In the lab, K2O2 (Cmce) shows a volume of 19.10 Å³/atom (diffraction). DFT (PBE) predicts that K2O2 (space group Cmce) has a volume per atom of 19.7 Å^3/atom.

DFT (r2SCAN) gives As₃Ga₃InP (space group R3m) (under uniaxial strain of +2% in the [11̄00] direction) a volume per atom of 23.8 Å^3/atom.

DFT (r2SCAN) gives Ba₂GeZn (space group Fm3̄m) a volume per atom of 33.2 Å^3/atom.

hybrid DFT (HSE06) gives MgSb₂Sn₂ (space group R3̄m) a volume per atom of 28.3 Å^3/atom.

MACE-MPA-0 (machine-learned potential) gives Pb₃Se₂SnTe₂ (space group Cm) a volume per atom of 32.3 Å^3/atom.

DFT (r2SCAN) predicts that Fr2AmO2F4 (space group C2/m) has a volume per atom of 21.3 Å^3/atom.

r2SCAN+rVV10 gives I₇Rb₃Zr₂ (space group Pmma) a volume per atom of 39.3 Å^3/atom.

HISS predicts that FeIr3 (space group P63/mmc) (remark: not the ground state; doubtful) has a volume per atom of 13.7 Å^3/atom.

DFT (r2SCAN) gives La₂Ru (space group Pnma) a volume per atom of 27.9 Å^3/atom.

DFT (r2SCAN) gives SrPdCuAl5 (space group Imm2) a volume per atom of 18.4 Å^3/atom.

DFT-LDA gives SrCaSSe (space group R3m) a volume per atom of 25.3 Å^3/atom.

r2SCAN+rVV10 gives Hg₃MgO₄ (space group C2) a volume per atom of 13.9 Å^3/atom.

DFT (r2SCAN) gives AlNi₁₄Si (space group P4/mmm) a volume per atom of 10.6 Å^3/atom.

r2SCAN+rVV10 gives BeGa2Se4 (space group I-4) a volume per atom of 22.1 Å^3/atom.

DFT (PBEsol) gives PtZn₇ (space group Fm3̄m) a volume per atom of 13.9 Å^3/atom.

PET-MAD-S 1.6 (machine-learned potential) predicts that Ge₃Pb₂Sn₃ (space group R3m) has a volume per atom of 32.3 Å^3/atom.

DFT (r2SCAN) gives PdRh₇ (space group Fm3̄m) a volume per atom of 13.9 Å^3/atom.

Experiment gives B6LaNi12 (Cmc21) a volume of 10.37 Å³/atom (diffraction). B3LYP gives B₆LaNi₁₂ (space group Cmc2₁) a volume per atom of 10.5 Å^3/atom.

r2SCANh gives CrAl35As18P18 (space group Pm) a volume per atom of 21.6 Å^3/atom.

hybrid DFT (HSE06) gives LiRh₂Si₂ (space group P4/mbm) a volume per atom of 13.2 Å^3/atom.

r2SCAN+U predicts that F₆NiSc (space group R3̄) has a volume per atom of 13.0 Å^3/atom.

r2SCAN+rVV10 predicts that Se₂Te₄W₃ (space group P6̄m2) has a volume per atom of 24.7 Å^3/atom.

DFT (r2SCAN) predicts that RbCaBr3 (space group Pm-3m) has a volume per atom of 36.6 Å^3/atom.

DFT (r2SCAN) gives a random alloy of Cd₀.₇₅Mg₀.₂₅SiAs₂ (space group I4̄2d) a volume per atom of 23.8 Å^3/atom.